Computed values

Pb2Sb2O7 (No. 46)
functional: r²SCAN
calculated minimum direct band gap: 2.55 eV
calculated energy gap including spin-orbit interaction: 2.36 eV

ordered Y2Si2.5Ge0.5 (No. 12), -1% [001] uniaxial strain
functional: r²SCAN
maximum first-shell bond length around silicon: 3.012 Å
average transverse strain: 0.186 %

RbLiCrO4 (No. 173)
functional: r²SCAN
elastic stiffness C11: 46.4 GPa
elastic stiffness C12: 22.9 GPa
elastic stiffness C13: 22.6 GPa
elastic stiffness C33: 68.4 GPa
elastic stiffness C44: 21.0 GPa

BaAg4Se3 (No. 63)
functional: r²SCAN
elastic stiffness C11: 96.1 GPa
elastic stiffness C12: 39.7 GPa
elastic stiffness C13: 36.1 GPa
elastic stiffness C22: 53.7 GPa
elastic stiffness C23: 38.0 GPa
elastic stiffness C33: 61.4 GPa

rock-salt CrN (Fm-3m), (001) surface, 18.2 Å film
functional: r²SCAN
remark: not the ground state
magnetization M: 1.47 μB per atom

Cs2MgH4 (I4/mmm), -1.6% uniaxial strain along [100]
functional: HSE
unit-cell parameter c: 15.01 Å
mass per unit volume: 3.557 g cm⁻³
nearest-neighbor distance averaged over all atoms: 2.309 Å
shortest bond length from Mg to its first coordination sphere: 1.944 Å
maximum first-shell bond length around magnesium: 2.162 Å
average transverse strain: 0.369 %
lab value: unstrained Cs2MgH4 (I4/mmm): a = 4.326, c = 14.76 Å (X-ray and neutron powder diffraction at ambient conditions)

ordered Sc3Hf0.5Zr0.5 (No. 25)
functional: SOGGA11
density of states within about 0.2 eV of the Fermi energy: 1.724 states/eV per atom

amorphous In2O3, Ru on In's site, mean over sites
functional: HSE
remark: this method missed its lab check; a learned potential made the glass
unrelaxed charge transition level from E_VBM, +3 → +2 in the +3 geometry: 1.63 eV
E_C − E_t, vertical transition +3 → +2: 0.49 eV
unrelaxed charge transition level from E_VBM, +1 → +2 in the +1 geometry: 0.64 eV
E_C − E_t, vertical transition +1 → +2: 1.48 eV
unrelaxed charge transition level from E_VBM, 0 → +1 in the 0 geometry: 1.62 eV
E_C − E_t, vertical transition 0 → +1: 0.50 eV

YFeGe2O7 (C2/m)
functional: r2SCAN+U
valence-band separation E_v1 − E_v2 within the VBM spin channel: 0.00 eV

Ca6CoN5 (No. 193)
functional: r²SCAN
average self-force constant of Ca: 121 N/m
average self-force constant of Co: 321 N/m
average self-force constant of N: 147 N/m

Ce2AtBr5 (Pm)
functional: r2SCAN+U
heat of formation: -2.10 eV per atom

CuAl (C2/m)
functional: r²SCAN
remark: metallic, and in good metals electrons carry most of the heat
electron thermal conductivity k_e at 300 K (WF law): 110 W/(m K)
Pugh ratio (K/G): 2.27
longitudinal elastic wave velocity (v_l): 6.02 km s⁻¹
shear-wave speed c_s: 3.17 km s⁻¹
v_m: 3.55 km s⁻¹
Debye temperature T_D: 448 K
minimum lattice thermal conductivity: 1.2 W/(m K)

Cs3SmEr2S6 (C2/m)
functional: r2SCAN+rVV10
average Bader volume per Cs atom: 34.8 Å^3
average Bader volume per Sm atom: 17.9 Å^3
average Bader volume per Er atom: 15.1 Å^3
average Bader volume per S atom: 31.8 Å^3

Sr3ZnAl4 (No. 59)
functional: r²SCAN
Sr 4d partial density of states at the Fermi level per eV per Sr atom: 0.30
Zn 3d partial density of states at the Fermi level per eV per Zn atom: 0.005
Al 3p partial density of states at the Fermi level per eV per Al atom: 0.19

Zr3Pd2Si3 (No. 63)
functional: GGA-PBEsol
heat of formation: -1.04 eV per atom

rhombohedral SbI3 (0001)/rhombohedral YOF (0001) stack
functional: r2SCAN+rVV10 with HSE06 band edges
ΔE_v (film relative to the substrate): 1.22 eV
ΔE_c (film relative to the substrate): -3.25 eV

Al2BiP (No. 122)
functional: HSE
calculated electronic band gap: 1.45 eV

Sc6As3P2Te (No. 12)
functional: r²SCAN
calculated electronic band gap: 0.00 eV

CaPtAs2O8 (No. 12), -1% equibiaxial strain in (001)
functional: PBE0
calculated electronic band gap: 4.15 eV

MgGa2Te4 (No. 121), for T = 600 K
functional: r2SCAN+rVV10
a-axis κ_ph within one 100 nm crystallite: 2.8 W/(m K)
lattice thermal conductivity along the b axis within a single 100 nm grain: 2.8 W/(m K)
c-axis lattice thermal conductivity of a single 100 nm grain: 1.0 W/(m K)

IrPdZnIn (No. 47)
functional: r²SCAN
Ir 5d partial density of states at the Fermi level per eV per Ir atom: 0.48
Pd 4d partial density of states at the Fermi level per eV per Pd atom: 0.083
Zn 3d partial density of states at the Fermi level per eV per Zn atom: 0.010
In 5s partial density of states at the Fermi level per eV per In atom: 0.045
In 5p partial density of states at the Fermi level per eV per In atom: 0.20

Rb5NaO2Se (P4/mmm)
functional: r2SCAN+rVV10
V/N: 33.1 Å^3/atom

Sm6Ge2RuS14 (No. 143), point defect H_i
functional: r2SCAN, against HSE06's band edges
remark: 4f levels left out
donor ionization energy: 1.10 eV
acceptor ionisation energy (E_A − E_V): 1.12 eV
deepest defect level measured from the nearest band edge: 1.10 eV
ΔE_form(H_i, q = +1) at the VBM: 0.44 eV

ZnInGaO4 (No. 160), point defect Mn_Ga
functional: r2SCAN with HSE06 band edges
remark: further charges may be stable
(2+/+) CTL below the CBM: 2.61 eV
(+/0) CTL above the VBM: 1.04 eV
(+/0) CTL below the CBM: 1.97 eV

tetragonal antiperovskite Cr3AsN
functional: r²SCAN
elastic stiffness C11: 331 GPa
elastic stiffness C12: 78.7 GPa
elastic stiffness C13: 61.6 GPa
elastic stiffness C33: 315 GPa
elastic stiffness C44: 75.1 GPa
elastic stiffness C66: 91.0 GPa

Pd2In3 (P-3m1), -1.2% uniaxial strain along [0001]
functional: LDA
density of states within about 0.2 eV of the Fermi energy: 0.310 states/eV per atom

crystalline NbZr/HfO2 interface, interfacial oxygen 7 nm⁻²
functional: r²SCAN
remark: a learned potential made the glass
Φ_m of the separated electrode: 3.588 eV
unrelaxed W_sep: 2.705 J/m^2

NaClF4 (No. 140)
functional: HSE
calculated electronic band gap: 5.28 eV

V5Pd (No. 65)
functional: r²SCAN
worst-axis ρ_0λ: 20.5 ×10⁻¹⁶ Ω m²

ordered K0.5Li0.5Se3At (No. 146)
functional: r²SCAN
lowest optical-branch frequency at the BZ center (negative for an imaginary mode): -56.70 cm-1

Sc3NiPd2Sn3 (P-62m)
functional: r²SCAN
calculated energy gap including spin-orbit interaction: 0.00 eV

TiNb3S6 (P6322), neutral Nb vacancy, site 2a at 0 0 0, Nb-rich
functional: r²SCAN
unrelaxed defect formation energy: 4.95 eV